DFT results

We ran r2SCAN on ZrNi4B in P6/mmm and found that its intensity reflection coefficient at 450 nm is 58 %, its intensity reflection coefficient at 550 nm is 63 %, its intensity reflection coefficient at 633 nm is 64 % and its intensity reflection coefficient at 650 nm is 64 %.

When RuBi4Cl2 in I4/m is calculated with r²SCAN+rVV10, the NN Ru–Bi separation is 2.77 Å and the NN Bi–Cl separation is 2.83 Å.

When Gd3InO6 in R-3 is calculated with r2SCAN, the vib. free energy (50 K) is 54 meV atom⁻¹, the vib. free energy (100 K) is 52 meV atom⁻¹, the vib. free energy (200 K) is 41 meV atom⁻¹, the vib. free energy (298 K) is 22 meV atom⁻¹, the vib. free energy (600 K) is -77 meV atom⁻¹ and the vib. free energy (1000 K) is -265 meV atom⁻¹.

We ran LC-ωPBE on NaInHfF6 in P312 (+2% biaxial strain in the (10-10) plane) and found that its calculated band gap is 10.65 eV.

When Sc4Pt7Si2 in Pbam is calculated with r2SCAN, the formation enthalpy is -1.26 eV per atom.

We ran HSE06 on a S_{N} center in zincblende BN (remark: at or just beyond a band edge in HSE06) and found that its ε(1+/1-) − Ev is 5.89 eV and its Ec − ε(1+/1-) is -0.09 eV.

When EuV2O6 in C2/m is calculated with r2SCAN, the DOS at the Fermi level is 0.30 per eV per atom.

We ran r²SCAN+U on Ni2CrSnO6 in R3 and found that its nickel 3d occupation number per atom is 8.1, its occupied Ni 3d band centre relative to EF is -3.35 eV, its chromium 3d occupation number per atom is 4.0, its occupied Cr 3d band centre relative to EF is -2.63 eV, its tin 5s occupation number per atom is 0.6 and its occupied Sn 5s band centre relative to EF is -7.37 eV.

We ran r2SCAN on xenotime-type LuPO4 and found that its shear modulus of elasticity is 76 GPa and its modulus of elasticity in tension is 197 GPa. When LuPO4 (I41/amd) is measured, the shear modulus is 73.3 GPa (Hill average of elastic constants measured by Brillouin scattering) and the Young's modulus is 192.1 GPa (Hill average of elastic constants measured by Brillouin scattering).

When an Y_{i} center in YF3 in P6_3/m (in the growth that favours it most) is calculated with r²SCAN with HSE06 band edges, the defect formation energy with EF halfway between the VBM and CBM is -4.60 eV.

We ran r2SCAN on PtAu2Zn6 in Fmmm and found that its DOS at the Fermi level is 0.24 per eV per atom.

When Y2Zn6In in P-3m1 is calculated with r2SCAN, the real permittivity ε′ at 633 nm is -6.5 and the ε″(633 nm) is 17.

We ran r²SCAN+rVV10 on Rb2MnPo2S6 in P63/mcm and found that its Bader volume averaged over Rb sites is 28.3 Å^3, its Bader volume averaged over Mn sites is 11.9 Å^3, its Bader volume averaged over Po sites is 20.8 Å^3 and its Bader volume averaged over S sites is 31.3 Å^3.

When a Cr_{Si} center in melt-quenched amorphous Al2SiO5 (mean over sites) is calculated with HSE06 (remark: this method missed its lab check; a learned potential made the glass; HSE06 spreads holes too much in silica; only 3 of 6 sites gave a value), the unrelaxed charge transition level from E_VBM, +2 → +1 in the +2 geometry is 1.30 eV and the vertical transition level (+2 → +1), depth below the conduction band minimum is 4.37 eV.

We ran r2SCAN on Sr3CuAg2As3 in R32 and found that its electronic DOS in a window of about ±0.4 eV centered on the Fermi energy is 0.161 states/eV per atom, its largest normal-mode wavenumber at the simulation cell's Brillouin-zone center is 216.6 1/cm and its mixing enthalpy with respect to P-6m2 SrCuAs and P-6m2 SrAgAs is -1.984 meV atom⁻¹.

We ran r²SCAN + SOC on (SF3)(BF4) in Pnma and found that its valence-band spin splitting is 0.00 meV, its VB spin-splitting coefficient α is 0.00 eV Å, its SOC-induced conduction-band spin splitting is 0.00 meV and its coefficient α of the linear-in-k spin splitting in the conduction band is 0.00 eV Å.

We ran r²SCAN+rVV10 on I-4 BPO4(100) on Fm-3m PbSe(100) and found that its work of interfacial separation is 0.23 J/m^2, its d_min (film–substrate) is 2.93 Å and its interface dipole (ID) is -0.17 eV.

We ran r²SCAN+rVV10 on a learned potential's paths on interstitial Te diffusion in Hf2Te3 in R-3 (path: the easiest that leads in all three directions) and found that its energy barrier for 3D migration is 1.41 eV.

We ran r²SCAN+rVV10 on melt-quenched amorphous Si–Al–O–N (26.5 at.% Si, 13.6 at.% Al, 32.9 at.% O and 27 at.% N) (remark: a learned potential made the glass) and found that its average Al Born effective charge Z* is 2.80 e, its average N Born effective charge Z* is -2.23 e, its average O Born effective charge Z* is -1.90 e and its average Si Born effective charge Z* is 3.19 e.

We ran r2SCAN on Y3CSe2 in Immm and found that its ħω_p (intraband, unscreened) is 3.82 eV, its minimum unscreened ħω_p over polarizations is 3.10 eV, its energy of the lowest plasmon mode is 1.41 eV, its threshold photon energy ħω_ib for interband absorption is 0.31 eV, its extent of the optically clear region above the plasmon energy is 0.14 eV and its solar absorptance αs (opaque) is 63 %.

We ran r2SCAN on LaScPd2Ge2 in P-3m1 and found that its palladium 4d occupation number per atom is 9.2, its occupied Pd 4d band centre relative to EF is -3.50 eV, its germanium 4s occupation number per atom is 1.4, its occupied Ge 4s band centre relative to EF is -8.71 eV, its germanium 4p occupation number per atom is 3.1 and its occupied Ge 4p band centre relative to EF is -2.58 eV.

We ran B3LYP on Li2AlBTe4 in Pc (remark: without LO-TO splitting) and found that its highest Γ-point phonon frequency is 505 1/cm.

When a neutral Mo_{Na} center (site 2 of 2) in NaMoO2 in P-1 (32-atom cell, from the pure elements) is calculated with r2SCAN, the E_form is 6.88 eV.

We ran HSE06 on Cd2Hg4S3Se3 in P3m1 (+3.6% biaxial strain in the (0001) plane, other dimensions held) and found that its calculated band gap is 0.31 eV.

When NiPdF2 in R-3m is calculated with r²SCAN+U+rVV10, the luminous transmittance of a 10 nm thick film is 71 %, the spectral width of the hyperbolic regime is 0.68 eV and the absorptive part ε2 of the interband dielectric function averaged from 800 to 2500 nm is 13.

We ran r2SCAN on Ca3NiGa3 in C2/m and found that its Drude plasma energy ħΩ_p is 3.32 eV, its rms electron group velocity at EF is 4.38 ×10⁵ m/s, its figure of merit ρ0λ is 20.8 ×10⁻¹⁶ Ω m², its minimum plasma energy ħω_p is 1.84 eV, its ħω_p (max) is 5.04 eV and its product of resistivity and electron mean free path along the most favourable axis is 9.55 ×10⁻¹⁶ Ω m².

We ran r²SCAN+rVV10 with HSE06 band edges on a Vac_{N} center in C6H4N4O3Zn in P2_1/c (site 4e at 0.36 0.02 0.89) (remark: further charges may be stable) and found that its number of unpaired electrons (q = +1) is 0.00 and its number of unpaired electrons (q = 0) is 1.

When Sc3Pt2CuIn3 in P-62m is calculated with r2SCAN, the colour parameter L* is 80, the a* is -2, the colour coordinate b* is 9 and the chroma (C*ab) is 9.

When Ni(111) on Ti-ended Ti3AlC2(0001) (312 MAX structure) is calculated with r²SCAN+rVV10, the separation between the metal and substrate slabs is 2.18 Å.

When Ba2PdAl3 in P63/mmc is calculated with r2SCAN, the dNN(Al–Al) is 2.67 Å, the NN Pd–Al separation is 2.72 Å and the NN Ba–Al separation is 3.39 Å.

We ran r²SCAN+rVV10 on CrNb2Se6 in P-1 and found that its layer thickness z_max − z_min from atomic coordinates is 3.32 Å, its relaxation strain of the exfoliated layer is 0.0 %, its basal spacing of the crystal is 6.35 Å and its closest interlayer contact distance is 3.67 Å.

When M-LiTa3O8 is calculated with GW (G0W0 from r²SCAN), the calculated direct band gap is 5.45 eV, the Z_VBM is 0.76, the CBM quasiparticle weight Z is 0.81, the calculated band gap with SOC is 5.31 eV and the calculated smallest direct gap including spin–orbit coupling (SOC) is 5.42 eV.